{"formula": "rhombohedral CdSc3(BO3)4", "sg": "R32, rhombohedral", "xc": "r²SCAN", "formation energy [eV per atom]": -2.85}
{"formula": "monoclinic Sr2Pb", "sg": "C2/m, monoclinic", "xc": "HSE06 with spin-orbit coupling", "band gap by HSE06 with spin-orbit coupling [eV]": 0.00, "topological band gap by HSE06 [eV]": 0.00}
{"formula": "tetragonal ordered CdTe0.5Se0.5", "sg": "P-4m2, tetragonal", "xc": "r²SCAN", "band edge's slope at 300 K (conduction edge at a fixed lattice) [meV/K]": -0.11, "band edge's zero point shift (conduction edge at a fixed lattice) [meV]": -14, "band edge's shift at 300 K (conduction edge at a fixed lattice) [meV]": -42}
{"formula": "monoclinic CdIrBr6", "sg": "C2/m, monoclinic", "xc": "r2SCAN+rVV10 shifted to the HSE06 gap", "theoretical onset above band gap [eV]": 0.00, "onset of direct absorption at 10 per μm [eV]": 1.27, "direct absorption at 589 nm [per μm]": 17, "efficiency of an ideal solar cell 0.5 μm thick by direct absorption [%]": 32.5}
{"formula": "orthorhombic PbLuCuSeS2", "sg": "Cmcm, orthorhombic", "xc": "r²SCAN", "mean Bader charge (Pb) [e]": 1.12, "mean Bader charge (Lu) [e]": 1.95, "mean Bader charge (Cu) [e]": 0.36, "mean Bader charge (Se) [e]": -1.08, "mean Bader charge (S) [e]": -1.18}
{"formula": "monoclinic Zr2Sn3", "sg": "C2/m, monoclinic", "case": "119Sn Mössbauer spectrum", "xc": "r²SCAN", "mean isomer shift against CaSnO3 or SnO2 [mm/s]": 2.04}
{"formula": "trigonal GdSiI", "sg": "P-3m1, trigonal", "xc": "r2SCAN+rVV10", "plasma frequency [eV]": 3.58, "rms Fermi velocity [×10⁵ m/s]": 6.73, "resistivity times mean free path [×10⁻¹⁶ Ω m²]": 29.1, "lowest plasma frequency [eV]": 0.41, "highest plasma frequency [eV]": 4.37, "resistivity times mean free path along best axis [×10⁻¹⁶ Ω m²]": 19.5}
{"formula": "Y4NiGe8", "sg": "Pmm2", "xc": "r²SCAN", "unscreened plasma energy of free electrons [eV]": 4.21, "least unscreened plasma energy over polarisations [eV]": 1.90, "lowest plasmon [eV]": 15.74, "sunlight absorbed by an opaque piece [%]": 43, "daylight through a 10 nm film [%]": 27, "width of hyperbolic range [eV]": 0.00}
{"formula": "orthorhombic Si4C3Ge", "sg": "Pmm2, orthorhombic", "xc": "SevenNet-0 (machine-learned potential)", "lowest optical phonon at the zone centre (negative if imaginary) [cm⁻¹]": 113.5}
{"formula": "orthorhombic C8H4CuN2O4", "sg": "Pnma, orthorhombic", "xc": "r2SCAN+rVV10 shifted to the HSE06 gap", "theoretical onset above band gap [eV]": 0.00, "onset of direct absorption at 10 per μm [eV]": 2.26, "direct absorption at 589 nm [per μm]": 0.00, "efficiency of an ideal solar cell 0.5 μm thick by direct absorption [%]": 17.2}
{"formula": "orthorhombic CsCeCdSe3", "sg": "Cmcm, orthorhombic", "xc": "vdW-DF3-opt2", "volume [Å³ per atom]": 32.4, "lab value": "volume 32.91 Å³/atom (153 K, diffraction)"}
{"formula": "monoclinic Bi2O3 (010) with a hexagonal Ru2B3 (10-12) overlayer", "xc": "r2SCAN+rVV10", "shortest distance across [Å]": 1.36, "interface dipole [eV]": 1.20}
{"formula": "orthorhombic V3Pd4", "sg": "Cmmm, orthorhombic", "case": "palladium-site platinum (Pt_Pd) (15-fold site), sublattice concentration 1/16", "xc": "SevenNet-0 (machine-learned potential)", "substitution energy [eV]": -0.53}
{"formula": "orthorhombic WSF4", "sg": "Pca21, orthorhombic", "xc": "r2SCAN+U+rVV10 shifted to the HSE06 gap", "refractive index at 589 nm (along a)": 1.99, "refractive index at 589 nm (along b)": 1.76, "refractive index at 589 nm (along c)": 2.06}
{"formula": "Ca3LaIr", "sg": "C2/m", "xc": "r²SCAN", "formation energy [eV per atom]": -0.34}
{"formula": "rhombohedral SrZnSi2O6", "sg": "R-3, rhombohedral", "xc": "HSE06+BSE", "binding energy of the lowest direct exciton [eV]": 0.667, "refractive index at 589 nm with excitons": 1.782}